Calculated properties

With DFT-r2SCAN, we obtain for Sr2Au2Ga3 (space group C2/m) a plasma frequency ω<sub>p</sub> of 3.78 eV, an RMS Fermi velocity of 6.45 ×10⁵ m/s, an interconnect figure of merit ρλ of 24.0 ×10⁻¹⁶ Ω m², a smallest principal plasma frequency of 2.18 eV, a maximum plasma energy ħω_p of 4.76 eV and a resistivity scaling figure of merit ρλ for the best axis of 17.1 ×10⁻¹⁶ Ω m².
Calculations on tetragonal Sn<sub>2</sub>Mo (space group I4/mcm) with PBEsol+DMFT yield a calculated band gap E<sub>g</sub> of 0.00 eV.
With band alignment in G0W0 (on r2SCAN's bands), we obtain for the (001) surface of LiZn8GaSe2S8 (space group P21) an E<sub>vac</sub> − E<sub>VBM</sub> (G0W0, lowest-energy surface) of 7.16 eV and a surface electron affinity χ at the G_0W_0 level of 3.78 eV.
With r2SCAN+U, we obtain for rhombohedral PuK<sub>6</sub>O<sub>6</sub> (space group R-3) a V<sub>zz</sub>(K) of -4.56 ×10²¹ V/m², an EFG asymmetry parameter η at the K site of 0.95, a magnitude of C<sub>Q</sub>(K) of 6.65 MHz, a highest ν<sub>NQR</sub>(K) of 3.79 MHz, a V<sub>zz</sub>(O) of 4.36 ×10²¹ V/m² and an EFG asymmetry parameter η at the O site of 0.59.
Calculations on tetragonal MnCuGdGe<sub>2</sub> (space group I-4m2) ((100) plane strained biaxially by -3.6%, remaining dimensions unchanged) with DFT-r2SCAN yield a lowest zone-center optical phonon frequency (negative if imaginary) of 100.5 cm⁻¹.
Calculations on orthorhombic Zn<sub>5</sub>IrZr<sub>6</sub> (space group Cmmm) with DFT-r2SCAN (remark: metallic, and in good metals electrons carry most of the heat) yield a Pugh's ratio B/G of 3.06, a P-wave velocity V<sub>P</sub> of 4.73 km s⁻¹, a shear sound velocity of 2.26 km s⁻¹, an average acoustic velocity of 2.54 km s⁻¹, a characteristic Debye temperature Θ of 287 K and a minimum lattice thermal conductivity of 0.74 W m⁻¹ K⁻¹.
As measured, InP (F-43m) has a = 5.86 Å (zinc blende, powder XRD). Calculations on zinc-blende InP (space group F-43m) with vdW-DF2 yield an a-axis length of 6.108 Å.
With DFT-r2SCAN, we obtain for Pd2Pt9In (space group P4/mmm) a magnitude of C<sub>Q</sub>(In) of 15.1 MHz and a highest ν<sub>NQR</sub>(In) of 2.51 MHz.
With r2SCAN+rVV10, we obtain for tetragonal ZnLa<sub>2</sub>CaN (space group P4/mmm) a magnitude of C<sub>Q</sub>(La) of 152 MHz, a highest ν<sub>NQR</sub>(La) of 32.4 MHz, a V<sub>zz</sub>(Zn) of 1.91 ×10²¹ V/m², an EFG asymmetry parameter η at the Zn site of 0.00, a magnitude of C<sub>Q</sub>(Zn) of 5.62 MHz and a highest ν<sub>NQR</sub>(Zn) of 1.69 MHz.
With r2SCAN+rVV10, we obtain for amorphous SiKGeO<sub>x</sub> (Si:K:Ge = 50:30:20) (remark: a learned potential made the glass; the cells have voids; this method failed its lab check; its conductivities tend to be low) an Allen-Feldman thermal conductivity at 100 K of 0.350 W m⁻¹ K⁻¹, an Allen-Feldman thermal conductivity at 150 K of 0.438 W m⁻¹ K⁻¹, an Allen-Feldman thermal conductivity at 200 K of 0.493 W m⁻¹ K⁻¹, an Allen-Feldman thermal conductivity at 250 K of 0.531 W m⁻¹ K⁻¹, an Allen-Feldman thermal conductivity at 400 K of 0.599 W m⁻¹ K⁻¹ and an Allen-Feldman thermal conductivity at 500 K of 0.625 W m⁻¹ K⁻¹.
With r2SCAN+rVV10, we obtain for PdScTe3 (space group R-3m) a V/N of 26.7 A^3/atom.
Calculations on C16H14N2O4S (space group P21) with r2SCAN+rVV10 yield a mean Bader charge on carbon atoms of 0.19 e, a mean Bader charge on hydrogen atoms of 0.12 e, a mean Bader charge on oxygen atoms of -1.29 e, a mean Bader charge on nitrogen atoms of -1.37 e and a mean Bader charge on sulfur atoms of 3.16 e.
Calculations on Cd3Te2S (space group P3m1) with HSE06+D3 yield a calculated smallest direct band-gap energy E<sub>g</sub>,dir of 1.05 eV, a calculated E<sub>g</sub>^SOC of 0.75 eV, a D<sub>calc</sub> of 5.70 g/cm³ and an E<sub>compound</sub> − E<sub>competing</sub> phases of 45 meV atom⁻¹.
Calculations on tetragonal PtIrSc<sub>2</sub> (space group P4/mmm) with DFT-r2SCAN yield a bandwidth of hyperbolic dispersion of 0.00 eV and a mean interband ε″ (800–2500 nm) of 25.
With DFT-r2SCAN, we obtain for orthorhombic V<sub>2</sub>Ni<sub>3</sub>S<sub>8</sub> (space group Pbam) a V/N of 17.4 A^3/atom.
Calculations on Hg8SeTe7 (space group Pmm2) (-2.4% biaxial strain in the (001) plane) with PET-OMAD-S (machine-learned potential) yield a V/N of 33.4 A^3/atom.
Calculations on alpha-cristobalite germania (space group P4<sub>1</sub>2<sub>1</sub>2) with mBJ yield a harmonic mean of the directional hole effective masses of 3.617 mₑ.
Calculations on a neutral missing Co atom (v<sub>Co</sub>) in hexagonal CoTi<sub>5</sub> (space group P6<sub>3</sub>/mmc) (36-atom cell, Ti-rich growth conditions) with MS0 (remark: doubtful: it includes the strain energy of another functional's geometry) yield a defect formation energy of 1.27 eV.
Calculations on monoclinic Mn<sub>2</sub>BiNaCl<sub>8</sub> (space group P2/m) with r2SCAN+U+rVV10 yield an electron effective mass along [10−1] of 0.29 mₑ, an electron effective mass along an axis tilted 3 degrees from [101] of 5.7 mₑ and an electron effective mass along b of 22 mₑ.
Calculations on monoclinic SbOSe (space group C2) with r2SCAN+rVV10 yield a hole DOS effective mass of 0.76 mₑ, a hole effective density of states (Nv) at 300 K of 1.7e+19 cm⁻³ and an energy offset between the first and second valence bands of 0.73 eV.
With r2SCAN+U, we obtain for rhombohedral Co<sub>2</sub>MgSbO<sub>6</sub> (space group R3) a DOS effective mass m<sub>d</sub>* of the conduction band of 6.4 mₑ, a 300 K effective density of conduction-band states N<sub>C</sub> of 4.1e+20 cm⁻³, a splitting between the lowest CB and the next like-spin CB of 0.24 eV, a separation between E<sub>c</sub>↑ and E<sub>c</sub>↓ of 0.11 eV, a hole effective mass of 3.5 mₑ and a hole DOS effective mass of 6.7 mₑ.
With DFT (LDA), we obtain for trigonal PdCsO<sub>6</sub>I (space group P312) a calculated minimum direct band gap of 1.727 eV.
Calculations on substitutional S on the O site (S<sub>O</sub>) in tetragonal indium monoxide (InO) (space group I4/mmm) with DFT-HSE06 yield a (+2/0) level relative to the valence band maximum of 0.62 eV and a (+2/0) level's depth below the conduction band minimum of 1.01 eV.
Calculations on rhombohedral Al<sub>3</sub>IrMg<sub>2</sub> (space group R-3m) with DFT-r2SCAN yield a PDOS(E<sub>F</sub>) of iridium 5d orbitals per eV per atom of Ir of 0.47 and a PDOS(E<sub>F</sub>) of aluminum 3p orbitals per eV per atom of Al of 0.31.
Calculations on rhombohedral Zr<sub>4</sub>BaTe<sub>8</sub> (space group R-3m) with r2SCAN+rVV10 yield a V/N of 35.9 A^3/atom.
With DFT-r2SCAN, we obtain for orthorhombic Rh<sub>2</sub>Ca<sub>3</sub>As<sub>3</sub> (space group Cmcm) a volume-specific absorption cross-section σ<sub>abs</sub>/V of a small sphere in H₂O (400–700 nm) of 22 μm²/μm³ and a volume-specific absorption cross-section σ<sub>abs</sub>/V of a small sphere in H₂O (700–1350 nm) of 7.6 μm²/μm³.
With DFT-r2SCAN, we obtain for Sc2TeO6 (space group P321) (at 300 K) a third- to second-order force ratio F<sub>3</sub>/F<sub>2</sub> in percent at classical thermal displacements of 13, a percent of heat-carrying phonon scattering due to four-phonon processes of 2 and a percent of lattice heat conduction due to interband phonon tunneling of 7.
Calculations on the tungsten disilicide (001)/IGZO(11-20) interface with r2SCAN+rVV10 with HSE06 band edges (remark: this method failed a lab check: a barrier's change between two metals on one substrate) yield an E<sub>c</sub> − E<sub>F</sub> at the interface of -0.26 eV and an E<sub>F</sub> − E<sub>v</sub> at the interface of 3.25 eV.
With optB88-vdW, we obtain for Ag2CuAu9 (space group C2/m) an electronic density of states near the Fermi level (within about 0.4 eV) of 0.274 states/eV per atom.
With DFT-r2SCAN, we obtain for Ca4MgSi2N6 (space group Fddd) a calcium phonon band centre of 208 cm⁻¹, a magnesium phonon band centre of 307 cm⁻¹, a silicon phonon band centre of 522 cm⁻¹ and a nitrogen phonon band centre of 508 cm⁻¹.
With HSE06 + spin-orbit coupling, we obtain for holes in orthorhombic InZn<sub>2</sub>PN<sub>4</sub> (space group Pmn2<sub>1</sub>) a thermoelectric power (TEP) at 300 K with doping of 1e+18 per cubic centimetre of 590 μV K⁻¹, a thermoelectric power (TEP) at 300 K with doping of 1e+19 per cubic centimetre of 393 μV K⁻¹, a thermoelectric power (TEP) at 300 K with doping of 1e+20 per cubic centimetre of 207 μV K⁻¹ and a thermoelectric power (TEP) at 300 K with doping of 1e+21 per cubic centimetre of 59 μV K⁻¹.
With DFT-HSE06, we obtain for a Ca–S defect pair (Ca<sub>Ga</sub>–S<sub>N</sub>) in α-gallium(III) nitride a pairing energy for E<sub>F</sub> at the VBM (energy released on pairing) of 0.22 eV, a pairing energy for E<sub>F</sub> at midgap (energy released on pairing) of 0.46 eV, a pairing energy for E<sub>F</sub> at the CBM (energy released on pairing) of 0.46 eV and a pairing energy for neutral pair from neutral constituents (energy released on pairing) of 3.17 eV.